First-principles data

- Ga3Ti2Zr3 (space group P6_3/mcm, hexagonal): r2SCAN meta-GGA magnetic polarization J 0.14 T, spin polarization at the Fermi level -46 %
- RuCo3Sc2 (space group R-3m, rhombohedral): r2SCAN meta-GGA magnetic moment per atom 0.7 Bohr magnetons per atom
- BaSb (space group P-6m2, hexagonal): r²SCAN+rVV10 and r²SCAN maximum e_33 over all directions 0.08 C/m², highest longitudinal piezoelectric charge constant d 3.5 pC/N, maximum piezoelectric strain constant in shear 7.1 pC/N, absolute hydrostatic piezoelectric constant d_h 0.0 pC/N, max. longitudinal piezo voltage constant g 40.3 mV m/N, largest squared thickness coupling factor 0.1 %
- PdZnF4 (space group I-4, tetragonal): r2SCAN meta-GGA (remark: elastically unstable) elastic constant C16 20.9 GPa
- NpNa2O3 (space group C2/m, monoclinic): r2SCAN meta-GGA effective mass of electrons 23.00 mₑ
- CaGeVO4 (space group Pnma, orthorhombic): r²SCAN+U shear modulus 48 GPa, Young modulus 127 GPa
- Al3CuPt2 (space group P4/mmm, tetragonal): TM V/N 14 A^3/atom
- CrFeMnLaN4 (space group I-4, tetragonal): r2SCAN meta-GGA V/N 12 A^3/atom
- 1L MoSi2N4 in contact with Co(0001): r²SCAN+rVV10 unrelaxed work of adhesion 0.468 J m⁻², interface distance d 3.09 Å, WF of the contact 5.02 eV, shift of the vacuum level caused by the 2D overlayer -1.14 eV
- Ag5Au2Zn5 (space group C2/m): r2SCAN meta-GGA reflectance trough wavelength 480 nm, reflectivity at the dip 59 %
- VLaGe3 (space group P6_3/mmc, hexagonal): r2SCAN meta-GGA d_NN(Ge–Ge) 2.56 Å, shortest V–Ge distance 2.58 Å, shortest La–Ge distance 3.15 Å
- La2NTeF (space group I-4m2, tetragonal), at 600 kelvin: r2SCAN meta-GGA third-order force as a percentage of the second-order force for classical thermal displacements 21, four-phonon percentage of the total scattering rate of heat-carrying phonons 20, off-diagonal contribution to lattice thermal conductivity in percent 10
- indium sulfide (space group Cc, monoclinic): r²SCAN+rVV10 elastic constant C46 -7.9 GPa
- Ga2CuAgO4 (space group P-6m2, hexagonal): r2SCAN meta-GGA band-gap shift per unit pressure 28.4 meV/GPa, theoretical dE_g/d ln V -4.58 eV, theoretical direct band gap deformation potential ∂E_g,dir/∂ln V -5.54 eV, bulk modulus (K) 161 GPa
- Ba3Bi2P4O16 (space group C2/c, monoclinic): r2SCAN meta-GGA ε_s 16
- ZnCa3Ge2 (space group Pnma, orthorhombic): r2SCAN meta-GGA crystal density 3.61 g/cm^3
- Ti3O (space group Pmma, orthorhombic), (301)-oriented surface: r2SCAN meta-GGA vacuum work function 4.3 eV
- smithsonite (zinc carbonate), at 300 kelvin: r2SCAN meta-GGA lattice heat conductivity 5.3 W/mK, isotopically pure lattice thermal conductivity 5.3 W/mK, lattice thermal conductivity at a grain size of 100 nm 4.1 W/mK, thermal diffusivity of the lattice 1.9 mm²/s, heat capacity at constant volume (C_v) 2.77 MJ/(m³ K), anharmonic linewidth/frequency (heat-capacity-weighted, %) 2.3 [experiment: thermal conductivity = 3.43 W/(m K) (polycrystal, 97% dense, 308 K, steady state)]
- Fe2NbSr3S9 (space group P-3m1, trigonal): r2SCAN meta-GGA formation energy per atom -1.2 eV/atom
- HoNaS2 (space group R-3m, rhombohedral), valence-band holes: r²SCAN + SOC Seebeck coefficient at 300 K and a carrier concentration of 1e+18 cm⁻³ 519 μV/K, Seebeck coefficient at 300 K and a carrier concentration of 1e+19 cm⁻³ 326 μV/K, Seebeck coefficient at 300 K and a carrier concentration of 1e+20 cm⁻³ 173 μV/K, Seebeck coefficient at 300 K and a carrier concentration of 1e+21 cm⁻³ 88 μV/K
- Cd3MgSSe3 (space group R3m, rhombohedral), under biaxial strain of +2% in the (0001) plane, other dimensions fixed: HSE06 hybrid DFT average nearest-neighbor distance 2.619 Å, minimum first-shell distance around Mg 2.603 Å, maximum first-shell bond length around magnesium 2.632 Å
- MgNbRh2 (space group Fm-3m): r2SCAN meta-GGA ε_2^inter(3 eV) 21, ε_2^inter(5 eV) 8.6
- SbAs3 (space group R-3m, rhombohedral): r²SCAN+rVV10 spectral reflectance R(λ) at 450 nm 52 %, spectral reflectance R(λ) at 550 nm 52 %, spectral reflectance R(λ) at 633 nm 53 %, spectral reflectance R(λ) at 650 nm 54 %
- alpha-manganese molybdate, element: O, face: (0 0 1): r²SCAN+U E_f(V_O) at the surface 3.60 eV